DFT results

r²SCAN gives HfTi2Ni2Pd2As4 (space group Pm) an energy above the convex hull of 31 meV atom⁻¹, a cohesive energy (E_coh) of 4.83 eV per atom, a total DOS at the Fermi energy of 0.16 per eV per atom, a γ_bare of 4.2 mJ/(mol K²), a mass density of 8.54 g/cm3 and a formation energy per atom including spin-orbit coupling of -0.759 eV per atom.

r²SCAN gives Sc8Ge3SiTe4 (space group R-3m) an energy above the convex hull of 29 meV atom⁻¹, a cohesive energy (E_coh) of 4.76 eV per atom, a total DOS at the Fermi energy of 0.13 per eV per atom, a γ_bare of 5.0 mJ/(mol K²), a mass density of 4.97 g/cm3 and a formation energy per atom including spin-orbit coupling of -1.152 eV per atom.

r²SCAN gives Ba8RhAu3 (space group C222) an energy above the convex hull of 0.0 meV atom⁻¹, a cohesive energy (E_coh) of 3.17 eV per atom, a total DOS at the Fermi energy of 0.55 per eV per atom, a γ_bare of 15.5 mJ/(mol K²), a mass density of 5.16 g/cm3 and a formation energy per atom including spin-orbit coupling of -0.495 eV per atom.

r²SCAN gives SrRhAgAs (space group P4/nmm) an energy above the convex hull of 109 meV atom⁻¹, a cohesive energy (E_coh) of 3.88 eV per atom, a total DOS at the Fermi energy of 0.33 per eV per atom, a γ_bare of 3.12 mJ/(mol K²) and a mass density of 6.91 g/cm3.

r²SCAN predicts that Hf5MoZn4 (space group P4/mmm) has an energy above the convex hull of 14 meV atom⁻¹, a cohesive energy (E_coh) of 4.56 eV per atom, a total DOS at the Fermi energy of 0.43 per eV per atom, a γ_bare of 10.1 mJ/(mol K²), a mass density of 11.59 g/cm3 and a formation energy per atom including spin-orbit coupling of -0.227 eV per atom.

r²SCAN predicts that ordered Hf0.8Ti0.2N (space group R-3m) has an energy above the convex hull of 44 meV atom⁻¹, a cohesive energy (E_coh) of 7.29 eV per atom, a total DOS at the Fermi energy of 0.33 per eV per atom, a γ_bare of 1.58 mJ/(mol K²), a mass density of 12.33 g/cm3 and a formation energy per atom including spin-orbit coupling of -1.875 eV per atom.

r²SCAN predicts that SrMgNiGa (space group R3m) has an energy above the convex hull of 113 meV atom⁻¹, a cohesive energy (E_coh) of 2.99 eV per atom, a total DOS at the Fermi energy of 0.51 per eV per atom, a γ_bare of 4.76 mJ/(mol K²) and a mass density of 4.29 g/cm3.

r²SCAN gives SrAgAu2Al (space group I-4m2) an energy above the convex hull of 94 meV atom⁻¹, a cohesive energy (E_coh) of 3.53 eV per atom, a total DOS at the Fermi energy of 0.32 per eV per atom, a γ_bare of 3.75 mJ/(mol K²), a mass density of 9.21 g/cm3 and a formation energy per atom including spin-orbit coupling of -0.523 eV per atom.

r²SCAN predicts that SrRhIrGe2 (space group I-4m2) has an energy above the convex hull of 0.0 meV atom⁻¹, a cohesive energy (E_coh) of 5.22 eV per atom, a total DOS at the Fermi energy of 0.24 per eV per atom, a γ_bare of 2.80 mJ/(mol K²), a mass density of 9.20 g/cm3 and a formation energy per atom including spin-orbit coupling of -0.782 eV per atom.

r²SCAN+rVV10 gives KCuTeSe3 (space group P21/m) an energy above the convex hull of 46 meV atom⁻¹, a cohesive energy (E_coh) of 3.06 eV per atom, a total DOS at the Fermi energy of 0.15 per eV per atom, a γ_bare of 2.10 mJ/(mol K²), a mass density of 4.87 g/cm3 and a formation energy per atom including spin-orbit coupling of -0.443 eV per atom.

r²SCAN+rVV10 predicts that AgSn2Se4 (space group I-4) has an energy above the convex hull of 108 meV atom⁻¹, a cohesive energy (E_coh) of 3.27 eV per atom, a total DOS at the Fermi energy of 0.34 per eV per atom, a γ_bare of 5.60 mJ/(mol K²), a mass density of 5.60 g/cm3 and a formation energy per atom including spin-orbit coupling of -0.282 eV per atom.

r²SCAN gives BaPtZn3 (space group Cmcm) an energy above the convex hull of 37 meV atom⁻¹, a cohesive energy (E_coh) of 2.91 eV per atom, a total DOS at the Fermi energy of 0.43 per eV per atom, a γ_bare of 5.10 mJ/(mol K²), a mass density of 7.90 g/cm3 and a formation energy per atom including spin-orbit coupling of -0.471 eV per atom.

r²SCAN+rVV10 predicts that La4BiTe3 (space group Cmmm) has an energy above the convex hull of 1 meV atom⁻¹, a cohesive energy (E_coh) of 5.09 eV per atom, a total DOS at the Fermi energy of 0.55 per eV per atom, a γ_bare of 10.40 mJ/(mol K²), a mass density of 6.93 g/cm3 and a formation energy per atom including spin-orbit coupling of -1.711 eV per atom.

r²SCAN gives Ba3MgIn2 (space group P4/mmm) an energy above the convex hull of 75 meV atom⁻¹, a cohesive energy (E_coh) of 2.47 eV per atom, a total DOS at the Fermi energy of 0.82 per eV per atom, a γ_bare of 11.52 mJ/(mol K²) and a mass density of 4.63 g/cm3.

r²SCAN gives ordered Hf1.5Zr0.5Co (space group Fmm2) an energy above the convex hull of 84 meV atom⁻¹, a cohesive energy (E_coh) of 5.90 eV per atom, a total DOS at the Fermi energy of 0.70 per eV per atom, a γ_bare of 4.98 mJ/(mol K²), a mass density of 11.39 g/cm3 and a formation energy per atom including spin-orbit coupling of -0.206 eV per atom.

r²SCAN gives CaYRu2In4 (space group Amm2) an energy above the convex hull of 101 meV atom⁻¹, a cohesive energy (E_coh) of 3.90 eV per atom, a total DOS at the Fermi energy of 0.42 per eV per atom, a γ_bare of 7.84 mJ/(mol K²) and a mass density of 7.48 g/cm3.

Measurements on Mo3P (I-42m) find a Sommerfeld coefficient of 10.32 mJ/(mol K²) (by heat capacity, on a polycrystal) and a density of 9.14 g/cm³ (tetragonal). r²SCAN predicts that Mo3P (space group I-42m) has an energy above the convex hull of 0.0 meV atom⁻¹, a cohesive energy (E_coh) of 5.43 eV per atom, a total DOS at the Fermi energy of 0.70 per eV per atom, a γ_bare of 6.64 mJ/(mol K²) and a mass density of 9.16 g/cm3.

r²SCAN predicts that MnNiCu14 (space group Amm2) has an energy above the convex hull of 38 meV atom⁻¹, a cohesive energy (E_coh) of 3.90 eV per atom, a total DOS at the Fermi energy of 0.30 per eV per atom, a γ_bare of 11.2 mJ/(mol K²) and a mass density of 9.00 g/cm3.

r²SCAN predicts that SrCu6Sn6 (space group Immm) has an energy above the convex hull of 137 meV atom⁻¹, a cohesive energy (E_coh) of 3.46 eV per atom, a total DOS at the Fermi energy of 0.31 per eV per atom, a γ_bare of 9.4 mJ/(mol K²), a mass density of 7.99 g/cm3 and a formation energy per atom including spin-orbit coupling of -0.013 eV per atom.

r²SCAN gives Ce3NdY2N6 (space group C2/m) an energy above the convex hull of 16 meV atom⁻¹, a total DOS at the Fermi energy of 0.52 per eV per atom, a γ_bare of 14.8 mJ/(mol K²), a mass density of 7.19 g/cm3 and a net moment μ_net not counting the neodymium 4f electrons of 0.00 μB per formula unit.

r²SCAN predicts that ScReGe2 (space group Pbam) has an energy above the convex hull of 0.0 meV atom⁻¹, a cohesive energy (E_coh) of 5.34 eV per atom, a total DOS at the Fermi energy of 0.28 per eV per atom, a γ_bare of 2.64 mJ/(mol K²), a mass density of 9.42 g/cm3 and a formation energy per atom including spin-orbit coupling of -0.492 eV per atom.

r²SCAN gives AuTa2S4 (space group Imm2) an energy above the convex hull of 21 meV atom⁻¹, a cohesive energy (E_coh) of 5.46 eV per atom, a total DOS at the Fermi energy of 0.46 per eV per atom, a γ_bare of 7.56 mJ/(mol K²), a mass density of 7.65 g/cm3 and a formation energy per atom including spin-orbit coupling of -0.998 eV per atom.

r²SCAN predicts that Pd3Cu2Zn4 (space group C2/m) has an energy above the convex hull of 75 meV atom⁻¹, a cohesive energy (E_coh) of 3.24 eV per atom, a total DOS at the Fermi energy of 0.28 per eV per atom, a γ_bare of 5.85 mJ/(mol K²) and a mass density of 9.66 g/cm3.

r²SCAN gives Zr4Rh3Cu (space group Pmmm) an energy above the convex hull of 60 meV atom⁻¹, a cohesive energy (E_coh) of 6.01 eV per atom, a total DOS at the Fermi energy of 0.74 per eV per atom, a γ_bare of 14.00 mJ/(mol K²) and a mass density of 8.71 g/cm3.